According to HSE06, In(O2)F4 in C2/m has a computed band gap of 2.34 eV. At the HSE06 level, FeTiTe3 (iron titanium telluride) in P21/m shows a computed band gap of 0.54 eV. At the r2SCAN level, Ba3Pt4In7 in C2/m shows a computed band gap of 0.00 eV. At the HSE06 level, CaLuSe2 (calcium lutetium selenide) in R-3m shows a computed band gap of 0.00 eV. According to MN12-SX, BaNiS3 in P63/mmc (remark: doubtful) has a computed band gap of 0.79 eV. According to HSE06, Hf3Si2 (hafnium silicide) in P4/mbm has a computed band gap of 0.00 eV. At the HSE06 level, BaBiS3 (barium bismuth sulfide) in P212121 shows a computed band gap of 1.47 eV. According to LDA, B3NP2 in Imm2 (+3% [010] uniaxial strain) has a computed band gap of 0.48 eV. At the r2SCAN+rVV10 level, potassium hexabromoselenate in P4/mnc shows a computed band gap of 2.00 eV. According to r2SCAN, ZnMo2O7 (zinc molybdenum oxide) in C2 has a computed band gap of 2.44 eV. According to PBEsol, magnesium sulfide in Pmmn has a computed band gap of 3.24 eV. According to HSE06, Na2TcCl2F4 in C2/m has a computed band gap of 3.30 eV. According to LDA, PtSbS in P213 (pressurized to 4 GPa) has a computed band gap of 0.00 eV. When PtSbS (P213) at ambient pressure is measured, the band gap is 0 eV (a metal, no gap). At the HSE06 level, Ca2InAlSe5 (calcium indium aluminum selenide) in Cmc21 shows a computed band gap of 2.16 eV. At the r2SCAN, corrected for spin-orbit coupling level, spinel Sn3N4 in Fd-3m shows a computed band gap of 0.92 eV. Measurements on it find a band gap of 1.55 eV (γ, spinel). At the HSE06 level, Ba4AsSe2(0 1 0) surface in Cmcm (15.1 Å slab) shows a computed band gap of 0.00 eV. At the HSE06 level, ordered CoSeBr0.5Cl0.5 in Pmm2 shows a computed band gap of 0.49 eV. At the r2SCAN+rVV10 level, SrGe5(P2Se6)3 in Pc shows a computed band gap of 1.76 eV. According to PBE0, orthorhombic lead(II) bromide (geometry optimized at the r²SCAN+rVV10 level) has a computed band gap of 4.73 eV. Measurements on it find a band gap of 4.1 eV (8 K, two-photon excitation spectroscopy). According to HSE06, Al2GaP3 in C2/m has a computed band gap of 0.00 eV. At the r2SCANh level, NiWO4 in P2/c (on the r2SCAN+U structure) shows a computed band gap of 3.55 eV. Measurements on it find a band gap of 2.97 eV (wolframite). At the HSE06 level, MgZnGa2S5 (magnesium zinc gallium sulfide) in P3m1 shows a computed band gap of 0.36 eV. At the HSE06+D3(BJ) level, Hf2TiSe4Te2 in P3m1 (applied [11-20]–[0001] shear of +4.5%) shows a computed band gap of 0.00 eV. According to HSE06, cadmium metastannate in P21/m has a computed band gap of 2.44 eV. Measurements on CdSnO3 (perovskite) find a band gap of 3.0 eV.